First-principles data

Calculations on Al2GaN3 [I4/mmm] with PBEsol (remark: doubtful) yield a mean linear thermal expansion coefficient at 300 K of 8.158 10⁻⁶/K, a thermal expansion coefficient across the c axis at 300 K of 7.982 10⁻⁶/K and a mean Grüneisen parameter at 300 K of 1.848.
Calculations on zincblende CdS [F-43m, No. 216] with PBEsol (remark: doubtful) yield a mean linear thermal expansion coefficient at 300 K of 3.897 10⁻⁶/K. Experimentally, CdS (wurtzite, P63mc) has a linear thermal expansion coefficient of 4 10⁻⁶/K.
Calculations on metacinnabar (HgS) with PBEsol (remark: doubtful) yield a mean linear thermal expansion coefficient at 300 K of 2.241 10⁻⁶/K. In the lab, it shows a linear thermal expansion coefficient of 7.7 10⁻⁶/K (zincblende, 300 K).
With PBEsol, we obtain for beta-BeO (remark: doubtful) a mean linear thermal expansion coefficient at 300 K of 4.292 10⁻⁶/K and a mean Grüneisen parameter at 300 K of 0.859. Experimentally, BeO (P63mc) has a Grüneisen parameter of 1.19 (298 K). Experimentally, BeO (wurtzite, P63mc) has a linear thermal expansion coefficient of 9 10⁻⁶/K (ceramic).
Calculations on fcc Sr with PBE (remark: doubtful: differences from other cells or methods may come from unequal k-meshes, smearings or other settings) yield a mean linear thermal expansion coefficient at 300 K of 24.72 10⁻⁶/K and a mean Grüneisen parameter at 300 K of 1.148. When Sr (Fm-3m) is measured, the linear thermal expansion coefficient is 22.5 10⁻⁶/K (298 K, CRC Handbook value) and the Grüneisen parameter is 0.93.
With PBEsol, we obtain for α-La (remark: doubtful) a mean linear thermal expansion coefficient at 300 K of 3.425 10⁻⁶/K and a thermal expansion coefficient across the c axis at 300 K of -4.134 10⁻⁶/K. In experiments on La (P63/mmc), the linear thermal expansion coefficient is 5 10⁻⁶/K (α, hexagonal) and the linear thermal expansion coefficient is 1 10⁻⁶/K (in the basal plane, 293 K).